- triclinic BaCr₂PaO₈ [P1̄]: HSE calculated VBM–CBM gap 2.1 eV
- trigonal Rb₂Sn(PO₄)₂ [P3̄]: HSE calculated VBM–CBM gap 5.8 eV
- trigonal sulfur (S) [P3₂21], ε_[0001] = +1.5%, uniaxial: HSE06+D3 calculated VBM–CBM gap 3.3 eV [observed: unstrained S (Fddd): band gap = 2.65 eV (298 K)]
- orthorhombic Si₃GeC₂ [Cmc2₁]: HSE calculated VBM–CBM gap 1.9 eV
- orthorhombic C₁₀H₄AgN₂S₈ [Pnnm]: HSE calculated VBM–CBM gap 0.0 eV
- rutile manganese dioxide: PBEsol+DMFT calculated VBM–CBM gap 1.6 eV [observed: band gap = 0.26 eV (powder)]
- AgCuMg28Al2O32 [Cmmm]: r²SCANh calculated VBM–CBM gap 2.2 eV
- tetragonal Ga₂GeTe [I4̄2d]: HSE calculated VBM–CBM gap 1.1 eV
- orthorhombic SrGaGe [Imm2]: r²SCAN calculated VBM–CBM gap 0.0 eV
- rhombohedral Y₄AgBiS₈ [R3m]: HSE calculated VBM–CBM gap 2.8 eV
- monoclinic Cd₂As₃I [C2/c], under biaxial strain of +2% in the (010) plane, other dimensions fixed: HSE06@PBE calculated VBM–CBM gap 1.3 eV
- trigonal In₄P₂AsSb [P3m1], P = 4 GPa: r²SCAN+D3(BJ) calculated VBM–CBM gap 0.0 eV
- tetragonal Ni₅SnGe [P4/mmm]: r²SCAN calculated VBM–CBM gap 0.0 eV
- SrCa2Pt2 [Cmc21]: r²SCAN calculated VBM–CBM gap 0.0 eV
- Mg2Mn3O8 [R-3m]: HSE calculated VBM–CBM gap 4.1 eV
- rhombohedral CaSn₂Bi₂ [R3̄m]: r²SCAN+SOC calculated VBM–CBM gap 0.0 eV
- monoclinic CsIn₅Br₆ [C2/m]: HSE calculated VBM–CBM gap 2.1 eV
- orthorhombic VMoNi₄ [Pmmm], superlattice with 1/1 periodicity: GGA-PBEsol calculated VBM–CBM gap 0.0 eV
- AcHgO6I [P312]: r²SCAN+rVV10 calculated VBM–CBM gap 2.0 eV
- cubic Ru₅Rh₃ [Im3̄m], in the Ru₅Co₃ lattice: HISS calculated VBM–CBM gap 0.0 eV
- tetragonal CuCd₂GaTe₄ [I4̄2m]: HSEsol calculated VBM–CBM gap 1.3 eV
- rhombohedral Ni₄Ag [R3̄m]: GGA-PBEsol calculated VBM–CBM gap 0.0 eV
- Na3AgPd2Te4 [Pmn21]: an optimally tuned hybrid with spin-orbit coupling calculated VBM–CBM gap 1.1 eV
- monoclinic copper(III) fluoride (CuF₃) [C2/m], (001)-plane biaxial strain: -0.8%: LDA+U calculated VBM–CBM gap 1.4 eV
- vacancy-ordered double perovskite cesium hexachloroplatinate: DFT-LDA calculated VBM–CBM gap 1.9 eV [observed: optical gap = 2.16 eV (powder)]
- cubic FeCoNi₂ [F4̄3m]: r²SCAN calculated VBM–CBM gap 0.0 eV
- trigonal CsBaSbBr₆ [P312]: DFT-LDA (remark: doubtful: it relaxed to a cell whose proportions differ from the given one's by over 8%) calculated VBM–CBM gap 2.9 eV
- rhabdophane-type lanthanum phosphate: r²SCAN calculated VBM–CBM gap 5.6 eV [observed: LaPO4 (P21/c): band gap = 8.7 eV]
- rhombohedral ThPt₁₅In₂Sn₂ [R3̄m]: r²SCAN calculated VBM–CBM gap 0.0 eV
- rhombohedral CaGa₂Si₂As₂ [R3̄m]: DD-RSH-CAM with spin-orbit coupling calculated VBM–CBM gap 0.7 eV
- Cu2VSe4 [P-42m]: r²SCAN+rVV10 calculated VBM–CBM gap 0.0 eV
- monoclinic Ti₂PtGe₂ [C2/m]: HSE calculated VBM–CBM gap 0.0 eV